crystal & space group & system & theory & remark & result & measured \\
\hline
amorphous Zn38In33Sn29 oxide & - & - & r2SCAN+rVV10 & a learned potential made the glass & mass per unit volume 6.458 g/cm^3; modulus of elasticity 112.130 GPa; mean cation coordination number 5.181; average bond length 2.080 Å; energy of formation ΔE$_{f}$ -1.703 eV/atom & - \\
Mn3Si & Fm-3m & - & r2SCAN & - & ε$_{2}$ at 0.5 eV excluding the intraband (Drude) term 44; ε$_{2}$ at 0.75 eV excluding the intraband (Drude) term 28; ε$_{2}$ at 1 eV excluding the intraband (Drude) term 28; ε$_{2}$ at 1.25 eV excluding the intraband (Drude) term 23; ε$_{2}$ at 1.5 eV excluding the intraband (Drude) term 12; ε$_{2}$ at 2 eV excluding the intraband (Drude) term 12 & - \\
InPt$_{4}$Ba & F$\bar{4}$3m, #216 & - & PBEsol+U & doubtful & D(E) averaged from about 0.4 eV below to about 0.4 eV above E$_{F}$ 0.365 states/eV per atom & - \\
AlMo & Fd$\bar{3}$m, #227 & - & r2SCAN & - & C$_{abs}$/V of a small sphere in water (400–700 nm) 14 μm²/μm³; C$_{abs}$/V of a small sphere in water (700–1350 nm) 3.5 μm²/μm³ & - \\
C15 ZrFe2 & Fd-3m & - & HSEsol & - & orientation-averaged shear modulus G 77.2 GPa; Young's modulus (isotropic average) 194 GPa; isotropic Poisson's ratio 0.257; elastic constant C$_{11}$ 235 GPa; elastic constant C$_{12}$ 82.6 GPa; elastic constant C$_{13}$ 82.6 GPa & shear modulus 73.9 GPa (polycrystal, sound velocities), Young's modulus 186 GPa (polycrystal, sound velocities), Poisson's ratio 0.26 (polycrystal, derived from the sound-velocity E and G of Okada et al.) \\
TlMgSm & P$\bar{6}$2m, #189 & - & r2SCAN & - & ε$_{2}$ at 0.5 eV excluding the intraband (Drude) term 22; ε$_{2}$ at 0.75 eV excluding the intraband (Drude) term 35; ε$_{2}$ at 1 eV excluding the intraband (Drude) term 43; ε$_{2}$ at 1.25 eV excluding the intraband (Drude) term 36; ε$_{2}$ at 1.5 eV excluding the intraband (Drude) term 32; ε$_{2}$ at 2 eV excluding the intraband (Drude) term 26 & - \\
Co$_{7}$W & Fm$\bar{3}$m, #225 & - & r2SCAN & - & avg. Bader charge (W) 0.61 e; avg. Bader charge (Co) -0.09 e & - \\
Pt4Ni5 & C2/m & no spin & PBEsol & - & average volume per atom 12.5 Å3/atom & - \\
Mn10Ge3Si3 & P-62m & - & r2SCAN & - & ΔE$_{f}$ -0.27 eV/atom & - \\
Zn$_{3}$Ni$_{4}$Si & P4/mmm, #123 & - & r2SCAN & - & incompressibility 174 GPa & - \\
ZnHfSi & Pnma, #62 & - & r2SCAN & - & electron occupation of the 5d subshell per hafnium atom 3.5; barycentre of the filled part of the Hf 5d band referenced to the Fermi energy -2.87 eV; electron occupation of the 3d subshell per zinc atom 9.9; barycentre of the filled part of the Zn 3d band referenced to the Fermi energy -8.38 eV; electron occupation of the 3p subshell per silicon atom 3.4; barycentre of the filled part of the Si 3p band referenced to the Fermi energy -4.19 eV & - \\
Ru$_{2}$ScY$_{2}$ & Immm, #71 & - & r2SCAN & - & stiffness matrix element C$_{11}$ 138 GPa; stiffness matrix element C$_{12}$ 91.2 GPa; stiffness matrix element C$_{13}$ 71.2 GPa; stiffness matrix element C$_{22}$ 180 GPa; stiffness matrix element C$_{23}$ 65.7 GPa; stiffness matrix element C$_{33}$ 115 GPa & - \\
Ca$_{4}$P$_{2}$Te & I$\bar{4}$2d, #122 & at 300 kelvin & r2SCAN+rVV10 & - & median mean free path of heat-carrying phonons 17 nm; κ-weighted median phonon speed 2.6 km/s; τ$_{median}$ of heat-conducting phonons 5.2 ps & - \\
Ca2ScGaS5 & Cmc21 & - & r2SCAN & - & static dielectric constant 16.0 & - \\
Ga$_{3}$Pd$_{4}$ & R$\bar{3}$, #148 & - & r2SCAN & - & ħω_p 3.95 eV; root mean square (RMS) electron velocity on the Fermi surface 5.33 ×10⁵ m/s; resistivity–mean free path product (ρλ) 18.3 ×10⁻¹⁶ Ω m²; smallest principal plasma frequency 3.60 eV; largest principal value of ω$_{p}$ 4.11 eV; ρλ product along the best axis 17.3 ×10⁻¹⁶ Ω m² & - \\
CaNb$_{2}$O$_{11}$P$_{2}$ & C2/c, #15 & at 300 kelvin & r2SCAN & - & κ$_{L}$ 3.0 W/mK; isotope-pure lattice thermal conductivity (LTC) 3.0 W/mK; lattice thermal conductivity at a crystallite size of 100 nm 2.5 W/mK; lattice thermal diffusivity α$_{L}$ 1.4 mm²/s; constant-volume heat capacity 2.15 MJ/(m³ K); heat-capacity-weighted anharmonic phonon linewidth as a percentage of frequency 2.6 & - \\
PbS3 & P21/m & at 6 GPa & r2SCAN+rVV10 & - & cell length a 5.275 Å; cell length b 4.103 Å; lattice parameter c 8.212 Å; crystal density 5.915 g/cm^3; avg. NN distance r$_{NN}$ 2.286 Å; minimum first-shell distance around S 1.893 Å & - \\
KCdCl3 & Imma & S substituting for Cl (4-fold site), 1 in 18 & r2SCAN+D3(BJ)-ATM & doubtful: it includes the strain energy of another functional's geometry & substitution energy E$_{sub}$ 2.84 eV & - \\
VZr$_{15}$O$_{32}$ & P1, #1 & - & r2SCAN+U & - & stiffness matrix element C$_{11}$ 348 GPa; stiffness matrix element C$_{12}$ 167 GPa; stiffness matrix element C$_{13}$ 171 GPa; stiffness matrix element C$_{22}$ 333 GPa; stiffness matrix element C$_{23}$ 105 GPa; stiffness matrix element C$_{33}$ 285 GPa & - \\
hexagonal WS$_{2}$(0001) on a TiO$_{2}$(101) (P4$_{2}$/mnm) substrate & - & - & r2SCAN+rVV10 & - & W$_{sep}$ 0.372 J m⁻²; minimum interfacial distance 3.00 Å; interfacial dipole -0.220 eV & - \\
Ni$_{4}$Ti$_{3}$HfSi$_{4}$ & P$\bar{4}$3m, #215 & neutral nickel on the silicon site (site 2 of 2), calculated in a cell of 24 atoms & PBEsol & doubtful & total magnetization of the cell 0.107 μ_B; largest local magnetic moment (spin contribution) 0.025 μ_B & - \\
ZrOTe & P4/nmm, #129 & electrons as charge carriers & r2SCAN+SOC & The undoped crystal's own electrons and holes change the coefficient by 10 μV/K or more up to 10¹⁸ per cm³ at 600 K and up to 10²⁰ at 900 K, and the second set's often at heavier doping and lower temperature too. Those values, of which some even have their sign reversed, hang on the gap, and on giving electrons and holes the same relaxation time. r2SCAN usually makes a gap too narrow. HSE06 gives these bands a gap of 1.04 eV & maximum PF/τ at 300 K 19 ×10¹⁰ W/(m K² s); maximum PF/τ at 600 K 48 ×10¹⁰ W/(m K² s); maximum PF/τ at 900 K 70 ×10¹⁰ W/(m K² s) & - \\
Y2HfO5 & Cmcm & holes & HSE06+SOC & - & maximum PF/τ at 300 K 12 ×10¹⁰ W/(m K² s) & - \\
In$_{2}$ZnPdBa & P4/nmm, #129 & - & r2SCAN & - & ħω_p 4.15 eV; root mean square (RMS) electron velocity on the Fermi surface 5.02 ×10⁵ m/s; resistivity–mean free path product (ρλ) 15.7 ×10⁻¹⁶ Ω m²; smallest principal plasma frequency 2.53 eV; largest principal value of ω$_{p}$ 4.76 eV; ρλ product along the best axis 12.0 ×10⁻¹⁶ Ω m² & - \\